{"formula": "Ti5Fe4Ru", "sg": "P4/mmm, No. 123", "xc": "r²SCAN", "remark": "metallic, and in good metals electrons carry most of the heat", "bulk over shear modulus": 1.82, "longitudinal sound speed [km/s]": 7.13, "transverse sound speed [km/s]": 4.01, "mean sound speed [km/s]": 4.47, "Debye temperature [K]": 565, "minimum lattice thermal conductivity [W/(m K)]": 1.5}
{"formula": "C7H2Ag2O6", "sg": "C2/c, No. 15", "xc": "r2SCAN+rVV10", "volume [Å³ per atom]": 10.5, "observed": "volume 11.17 Å³/atom (296 K, diffraction)"}
{"formula": "PaPt2Al(111) surface", "sg": "Fm-3m, No. 225", "xc": "r²SCAN", "surface energy [J/m²]": 1.02}
{"formula": "Lu2TiNbO7", "sg": "Cmcm, No. 63", "xc": "MACE-MPA-0 (machine-learned potential)", "volume [Å³ per atom]": 12.3}
{"formula": "Si0.40625Ge0.59375/Si0.5Ge0.375Sn0.125 on Si(110)", "xc": "HSE06 + SOC", "hole barrier from the first layer into the second [eV]": -0.176, "calculated first layer's gap [eV]": 0.616}
{"formula": "Ca2Cu3ZnAl4", "sg": "P-4m2, No. 115", "xc": "r²SCAN", "electrons per atom (filled shells, Cu 3d)": 9.7, "band centre from the Fermi level (filled shells, Cu 3d) [eV]": -3.46, "electrons per atom (filled shells, Zn 3d)": 9.9, "band centre from the Fermi level (filled shells, Zn 3d) [eV]": -7.59, "electrons per atom (filled shells, Al 3p)": 2.8, "band centre from the Fermi level (filled shells, Al 3p) [eV]": -2.56}
{"formula": "NaScS2", "sg": "R-3m, No. 166", "case": "uniaxial strain ε = +3% along [11-20]", "xc": "GW (G₀W₀@HSE06)", "calculated band gap [eV]": 3.61}
{"formula": "RaTa6O16", "sg": "Amm2, No. 38", "xc": "r²SCAN", "electron density of states mass [m_e]": 1.5, "effective density of conduction states at 300 K [per cm³]": 4.5e+19, "distance to the next conduction band [eV]": 0.07, "hole mass [m_e]": 2.6, "hole density of states mass [m_e]": 3.4, "effective density of valence states at 300 K [per cm³]": 1.5e+20}
{"formula": "Li5Ce3S8", "sg": "R-3m, No. 166", "xc": "r²SCAN", "states at the Fermi level per eV per atom of its element (Ce 5d)": 0.011, "states at the Fermi level per eV per atom of its element (Ce 4f)": 4.23, "states at the Fermi level per eV per atom of its element (S 3p)": 0.006}
{"formula": "NaC3O3N3H3Cl", "sg": "P63/mmc", "xc": "r²SCAN", "electron mass (in the ab plane) [m_e]": 2.3, "electron mass (along c) [m_e]": 4.3}
{"formula": "junction between AlxGa1−xAs (x = 0.375) and Hg0.25Zn0.625Mg0.125S0.5Se0.5 grown on GaAs(110)", "xc": "HSE06 + SOC", "hole barrier from the first layer into the second [eV]": 0.877, "calculated first layer's gap [eV]": 1.811, "calculated second layer's gap [eV]": 1.923}
{"formula": "LaMo2Si2C", "sg": "P4/mmm, No. 123", "xc": "r2SCAN+SOC", "volume [Å³ per atom]": 16.4}
{"formula": "Sc4CuAu2Ga", "sg": "R-3m", "xc": "r²SCAN", "mean interband ε2 from 800 to 2500 nm": 13}
{"formula": "LiCe2HO3", "sg": "Immm, No. 71", "xc": "r²SCAN", "site moments (Ce) [μB]": 0.91}
{"formula": "C12H16Cl2AuN4O2", "sg": "P-1, No. 2", "case": "ε_biax = +1.6% in the (001) plane", "xc": "optB88-vdW", "remark": "doubtful: the average over energy may be far from the value at the Fermi level itself, and can even change the other way", "density of states within about 0.4 eV of the Fermi level [states/eV per atom]": 0.074}
{"formula": "BaTl2", "sg": "P63/mmc", "case": "holes", "xc": "r2SCAN + SOC", "remark": "The undoped crystal's own electrons and holes change the coefficient by 10 μV/K or more up to 10²⁰ per cm³ at 300 K, up to 10²⁰ at 600 K and up to 10²¹ at 900 K, and the second set's often at heavier doping and lower temperature too. Those values, of which some even have their sign reversed, hang on the overlap, and on giving electrons and holes the same relaxation time. r2SCAN can close a real gap. HSE06 gives these bands no gap", "Seebeck coefficient at 300 K (doping 1e+18 per cm³) [μV/K]": -7, "Seebeck coefficient at 300 K (doping 1e+19 per cm³) [μV/K]": -5, "Seebeck coefficient at 300 K (doping 1e+21 per cm³) [μV/K]": 11}
{"formula": "CaYbAsBr", "sg": "R3m, No. 160", "xc": "r2SCAN+rVV10", "states at the Fermi level [per eV per atom]": 0.37}
{"formula": "Fe2(SO4)3", "sg": "R-3", "case": "(01-12) surface, ending in half a plane of O over O", "xc": "r2SCAN+U", "surface energy [J/m²]": 0.42}
{"formula": "Ru3Sn7(110) surface", "sg": "Im-3m, No. 229", "case": "top layer Sn, then Ru", "xc": "r²SCAN", "work function [eV]": 4.15}
{"formula": "Zr2ZnC", "sg": "R-3m, No. 166", "xc": "r²SCAN", "interband ε2 (3 eV)": 16, "interband ε2 (5 eV)": 9.1}
{"formula": "KTlI2", "sg": "R-3m, No. 166", "case": "Cd_Tl, 1 of 7 replaced", "xc": "MS-PBEl", "remark": "doubtful: it includes the strain energy of another functional's geometry", "substitution energy [eV]": 1.52}
{"formula": "PtAu2In", "sg": "P4/mmm", "xc": "MACE-MPA-0 (machine-learned potential)", "shear modulus (Hill average) [GPa]": 25.30, "Young's modulus (Hill average) [GPa]": 71.58, "elastic constant C11 [GPa]": 172.9, "elastic constant C12 [GPa]": 135.2, "elastic constant C13 [GPa]": 121.4, "elastic constant C33 [GPa]": 161.7}
{"formula": "Fr3AlGe2O7", "sg": "C2/c", "xc": "r²SCAN", "formation energy [eV per atom]": -2.19}
{"formula": "K6CoSe4", "sg": "P63mc, No. 186", "case": "K 2p photoelectron line, reference: potassium, in space group 229", "xc": "r²SCAN", "binding energy from the valence band top [eV]": 293.04, "binding energy shift [eV]": -1.56, "initial state part of the shift [eV]": -2.39, "screening part of the shift [eV]": 0.83}